## MnS₂ (C2/m)
r²SCAN+rVV10 results
convex hull distance ΔE_hull: 0.0 meV/atom
cohesive energy: 4.00 eV per atom
crystal density: 3.57 g/cm3
expt.: MnS2 (Pa-3): density = 3.463 g/cm³ (specific gravity relative to water)

## CuCr2O4 (I41/amd), (110) surface, ending in half a plane of Cu over 2 O
r²SCAN results
sphere-integrated magnetisation of the outermost copper atoms: 0.01 μB

## GdRh₃B₂(0001) (P6/mmm), GdB₂-terminated, with 3 Rh beneath
r²SCAN results
work function: 2.9 eV

## Ba₂Rh₂Zn (C2/c)
PBEsol+DMFT results
largest long-lived d-shell local moment in the paramagnetic state: 0.030 μB
largest equal-time local magnetic moment of any d shell: 0.959 μB
quasi-particle mass in units of the bare band mass: 1.067

## Ca5InSn4 (P4/mmm)
r²SCAN results
product of resistivity and electron mean free path along the least favourable axis: 81.4 ×10⁻¹⁶ Ω m²

## brannerite-type ZnV2O6 (C2/m), Ho on Zn's site, in the growth that favours it most
r²SCAN with HSE06 band edges results
remark: further charges may be stable
ΔHf (EF = E_VBM + Eg/2): 0.18 eV

## Rb₂PdCd₂Cl₈ (C2/m)
r²SCAN results
remark: doubtful
direction-averaged hole mass mh (harmonic mean): 4.007 m_e

## La₄Mg₃Ga (R3̄m), -1.5% [11̄00] uniaxial strain
r²SCAN results
mean lateral strain ε_lat: 0.383 %

## SnS₂ (Fd3̄m), at a pressure of 1 GPa
B1WC results
computed VBM–CBM gap: 2.2 eV
expt.: SnS2 (2H, P-3m1) at ambient pressure: band gap = 2.2 eV (indirect)

## ZrFe₄B (P6/mmm)
r²SCAN results
Zr 4d electron count per atom (filled states): 3.0
mean energy of the filled zirconium 4d states measured from the Fermi level: -2.61 eV
Fe 3d electron count per atom (filled states): 6.8
mean energy of the filled iron 3d states measured from the Fermi level: -2.72 eV
B 2p electron count per atom (filled states): 2.8
mean energy of the filled boron 2p states measured from the Fermi level: -4.24 eV

## Sc₂InAl₂ (Cmmm)
r²SCAN results
ε′(633 nm): 2.0
imaginary part of the dielectric constant at a wavelength of 633 nm: 21

## NdB₆ (111) on a CdP₂ (110) substrate
r²SCAN+rVV10 results
remark: this method failed a lab check: work of separation
work of separation W_sep: 0.933 J m-2

## Rb₃Y₂NpSe₆ (C2/m)
r²SCAN+rVV10 results
n-type DOS effective mass: 1.4 m_e
electron effective density of states (Nc) at 300 K: 4.3e+19 per cm³
energy offset of the next same-spin conduction band: 0.19 eV
hole effective mass mh*: 7.3 m_e
DOS effective mass m*_DOS (holes): 5.8 m_e
effective density of states in the valence band at 300 K: 3.5e+20 per cm³

## Ca₂AgWO₆ (P2₁/c)
r²SCAN shifted to the HSE06 gap results
computed absorption onset relative to the band gap: 0.10 eV
lowest photon energy with direct absorption coefficient α_dir ≥ 10 μm⁻¹: 1.69 eV
direct contribution to the absorption coefficient at 589 nm: 31 per μm
ideal solar conversion efficiency of a 0.5 micron thick PV cell without phonon-assisted absorption: 27.9 %

## α-quartz SiO₂ (P3₂21)
r²SCAN results
V/N: 13 Å^3/atom
expt.: volume = 12.56 Å³/atom (298 K, diffraction)

## RhPt₂Al₄ (R3̄m)
vdW-DF2 results
formation energy from the elements: -1.0 eV per atom

## K4PdP2S8 (P-1), holes
HSE06 + spin-orbit coupling results
maximum power factor divided by relaxation time at 300 K: 7.9 ×10¹⁰ W/(m K² s)
maximum power factor divided by relaxation time at 600 K: 11 ×10¹⁰ W/(m K² s)
maximum power factor divided by relaxation time at 900 K: 12 ×10¹⁰ W/(m K² s)

## CuMgPu2O8 (Cmmm)
r²SCAN+U results
formation energy from the elements: -2.3 eV per atom

## VFe2Ga (Fm-3m)
r²SCAN results
min. optical phonon freq. at Γ (imag. as negative): 233.4 1/cm

## SrLaIn (P6₃/mmc)
PET-MAD-S 1.6 (machine-learned potential) results
bulk elastic modulus: 35 GPa

## TeSe₄ (Cc), hole transport
r²SCAN + spin-orbit coupling results
remark: The undoped crystal's own electrons and holes change the coefficient by 10 μV/K or more up to 10¹⁸ per cm³ at 600 K and up to 10¹⁹ at 900 K, and the second set's often at heavier doping and lower temperature too. Those values hang on the gap, and on giving electrons and holes the same relaxation time. r2SCAN usually makes a gap too narrow. HSE06 gives these bands a gap of 1.09 eV
maximum power factor divided by relaxation time at 300 K: 9.9 ×10¹⁰ W/(m K² s)
maximum power factor divided by relaxation time at 600 K: 18 ×10¹⁰ W/(m K² s)
maximum power factor divided by relaxation time at 900 K: 24 ×10¹⁰ W/(m K² s)

## SrCaZnAsP (Cmc2₁)
r²SCAN results
refractive index for light polarized along the a axis: 2.994
refractive index nb (E ∥ b): 2.917
refractive index for light polarized along the c axis: 2.931

## Ta4SeS11 (Pm)
r²SCAN+D3(BJ) results
lattice parameter a: 9.468 angstrom
unit cell dimension b: 3.394 angstrom
length of lattice vector c: 9.821 angstrom
crystal density: 6.356 g/cm3
mean nearest-neighbour distance: 2.469 angstrom
conventional unit cell angle β: 107.0 degrees

## K₂NaNpCl₆ (P2₁/c)
r²SCAN+U results
convex hull distance ΔE_hull: 29 meV/atom
crystal density: 3.10 g/cm3

## Pb (100) on a SrTiO₃ (100) substrate
r²SCAN+rVV10 results
shortest distance across the interface: 2.52 angstrom
interfacial dipole shift: -0.183 eV

## Cs2Pt (P-3m1)
r²SCAN results
V/N: 46 Å^3/atom

## Sr2Cu3 (Cmcm), (110) surface, ending in Sr over Sr and Cu
r²SCAN results
change in distance of the outermost Sr atoms from the slab midplane on relaxation: -0.22 angstrom

## RbBe₂(BO₃)F₂ (R3̄c), hole transport
HSE06 + spin-orbit coupling results
absolute Seebeck coefficient S(T = 300 K) at doping level N = 1e+18 cm⁻³: 712 uV/K
absolute Seebeck coefficient S(T = 300 K) at doping level N = 1e+19 cm⁻³: 514 uV/K
absolute Seebeck coefficient S(T = 300 K) at doping level N = 1e+20 cm⁻³: 317 uV/K
absolute Seebeck coefficient S(T = 300 K) at doping level N = 1e+21 cm⁻³: 128 uV/K

## NaTl₄In₃Br₈ (R3̄m)
r²SCAN+rVV10 results
Vzz(Na): 0.031 ×10²¹ V/m²
EFG asymmetry (Na): 0.00
absolute value of eQV_zz/h at the sodium nucleus: 0.077 MHz
maximum sodium nuclear quadrupole resonance (NQR) frequency: 0.039 MHz
Vzz(In): 0.75 ×10²¹ V/m²
EFG asymmetry (In): 0.95

## Cr₂MnFe (F4̄3m)
r²SCAN results
bare intraband plasma frequency ħω_p: 2.04 eV
lowest-energy plasmon: 15.63 eV
total solar absorptance of an opaque surface: 47 %
luminous transmittance T_lum for a 10 nm thin film: 16 %
average interband contribution to Im(ε) in the 800–2500 nm range: 26

## Mg₆PtZn (I4/mmm)
r²SCAN results
imaginary part of the interband dielectric function at 0.5 eV: 87
imaginary part of the interband dielectric function at 0.75 eV: 46
imaginary part of the interband dielectric function at 1 eV: 49
imaginary part of the interband dielectric function at 1.25 eV: 47
imaginary part of the interband dielectric function at 1.5 eV: 34
imaginary part of the interband dielectric function at 2 eV: 16

## Sm₃FeAlS₇ (P6₃)
r²SCAN results
phonon free energy Fph(50 K): 38 meV/atom
phonon free energy Fph(100 K): 34 meV/atom
phonon free energy Fph(200 K): 17 meV/atom
phonon free energy Fph(298 K): -10 meV/atom
phonon free energy Fph(600 K): -134 meV/atom
phonon free energy Fph(1000 K): -357 meV/atom